First-principles data

r2SCAN run on CeFe4Al8 (space group I4/mmm, tetragonal) finished: ρ_calc = 4.99 g/cm³
PBEsol run on MoCo (space group Pmma) finished: ρ_calc = 10.31 g/cm³, ⟨dNN⟩ = 2.563 Å, lattice constant a = 4.208 Å, length of lattice vector b = 2.610 Å, lattice parameter c = 4.544 Å, mean distance d_avg of the 12 nearest atoms from the Co site = 2.598 Å
r²SCAN+rVV10 run on Ag3Ga2P3 (space group Pm) finished: ρ_calc = 6.03 g/cm³, energy above the convex hull of competing phases = 71 meV atom⁻¹, cohesive energy = 3.47 eV per atom, electronic density of states at the Fermi level N(EF) = 0.13 per eV per atom
r²SCAN+U+rVV10 run on Zr2WO6 (space group C2/m, monoclinic) finished: ρ_calc = 7.07 g/cm³, energy above the convex hull of competing phases = 211 meV atom⁻¹
r2SCAN run on Nb2CoCu (space group I4/mmm, tetragonal) finished: ρ_calc = 8.885 g/cm³, ⟨dNN⟩ = 2.572 Å, lattice constant a = 3.821 Å, lattice parameter c = 15.78 Å, mean first-shell distance at the Nb site = 2.783 Å
r²SCAN+rVV10 run on AuP (space group P2_1/c, monoclinic) finished: ρ_calc = 8.33 g/cm³, cohesive energy = 3.78 eV per atom
r2SCAN run on MoPt3 (space group C2/m) finished: ρ_calc = 18.64 g/cm³, energy above the convex hull of competing phases = 2 meV atom⁻¹, cohesive energy = 5.99 eV per atom, electronic density of states at the Fermi level N(EF) = 0.67 per eV per atom
r2SCAN run on InGa3As2Sb2 (space group Cm, monoclinic) finished: ρ_calc = 5.468 g/cm³, ⟨dNN⟩ = 2.542 Å, lattice constant a = 15.72 Å, length of lattice vector b = 4.251 Å, lattice parameter c = 7.342 Å, β (conventional cell) = 117.4 deg
r2SCAN run on La5Sb3 (space group P6_3/mcm, hexagonal) finished: ρ_calc = 6.63 g/cm³, energy above the convex hull of competing phases = 15 meV atom⁻¹, cohesive energy = 4.59 eV per atom, electronic density of states at the Fermi level N(EF) = 0.80 per eV per atom
HSE06 run on CuAlF5 (space group Immm, orthorhombic) finished: ρ_calc = 3.821 g/cm³, ⟨dNN⟩ = 1.804 Å, lattice constant a = 3.562 Å, length of lattice vector b = 6.203 Å, lattice parameter c = 7.300 Å, mean distance d_avg of the 2 nearest atoms from the Cu site = 1.848 Å
r2SCAN run on In3Sn2 (space group R-3m, rhombohedral) finished: ρ_calc = 7.21 g/cm³
r²SCAN+rVV10 run on Sn0.53Zn0.22Si0.15In0.1O1.73 glass (remark: a learned potential made the glass) finished: density d = 5.84 g/cm³
r2SCAN run on Mn2Si (space group P63/mmc) finished: ρ_calc = 6.05 g/cm³, energy above the convex hull of competing phases = 90 meV atom⁻¹, cohesive energy = 3.97 eV per atom, electronic density of states at the Fermi level N(EF) = 0.34 per eV per atom; vs experiment: Mn2Si (phase not stated): density = 6.2 g/cm³ (288 K)
r²SCAN+rVV10 run on amorphous Hf37Zr33Al30 oxynitride with 15% N (remark: a learned potential made the glass) finished: volumetric mass density = 6.651 g/cm³, modulus of elasticity = 149.548 GPa, avg. CN of cations = 5.734, average bond distance = 2.055 Å, E_form = -3.237 eV per atom
r2SCAN run on Mg2Ti8N11 (space group P-1, triclinic) finished: ρ_calc = 4.72 g/cm³, energy above the convex hull of competing phases = 19 meV atom⁻¹, cohesive energy = 6.17 eV per atom, electronic density of states at the Fermi level N(EF) = 0.25 per eV per atom
r2SCAN run on CaTiTeO6 (space group P312, trigonal) finished: ρ_calc = 4.481 g/cm³, ⟨dNN⟩ = 1.983 Å, lattice constant a = 5.160 Å, lattice parameter c = 5.006 Å, mean distance d_avg of the 6 nearest atoms from the Ca site = 2.401 Å
r2SCAN run on KMgSb (space group P4/nmm, tetragonal) finished: ρ_calc = 3.206 g/cm³, ⟨dNN⟩ = 3.157 Å, lattice constant a = 4.821 Å, lattice parameter c = 8.252 Å, mean distance d_avg of the 13 nearest atoms from the K site = 3.855 Å; vs experiment: a = 4.812, c = 8.202 Å (diffraction)
r2SCAN run on Pd5Al3 (space group Pbam, orthorhombic) finished: ρ_calc = 8.91 g/cm³, energy above the convex hull of competing phases = 0 meV atom⁻¹, cohesive energy = 4.76 eV per atom, electronic density of states at the Fermi level N(EF) = 0.35 per eV per atom; vs experiment: density = 9.073 g/cm³ (X-ray)
r²SCAN+rVV10 run on SiGe8C7 (space group P3m1, trigonal) finished: ρ_calc = 5.258 g/cm³, ⟨dNN⟩ = 1.941 Å, lattice constant a = 3.069 Å, lattice parameter c = 26.84 Å, mean distance d_avg of the 3 nearest atoms from the Si site = 1.882 Å
r2SCAN run on anti-NiAs-type rhodium monoboride finished: ρ_calc = 9.35 g/cm³, energy above the convex hull of competing phases = -64 meV atom⁻¹, cohesive energy = 6.25 eV per atom, electronic density of states at the Fermi level N(EF) = 0.13 per eV per atom
r²SCAN+rVV10 run on olivine-type Er2ZnS4 finished: ρ_calc = 5.44 g/cm³, energy above the convex hull of competing phases = 20 meV atom⁻¹
r²SCAN+rVV10 run on In0.95Ga0.05O1.5 glass (remark: a learned potential made the glass) finished: volumetric mass density = 6.728 g/cm³, modulus of elasticity = 103.378 GPa, avg. CN of cations = 5.500, average bond distance = 2.147 Å, E_form = -1.776 eV per atom
r²SCAN+U run on CuV2O6 (space group P-1) finished: ρ_calc = 3.96 g/cm³, energy above the convex hull of competing phases = -4 meV atom⁻¹
r2SCAN run on AgMg(SO4)2 (space group C2/m, monoclinic) finished: ρ_calc = 3.66 g/cm³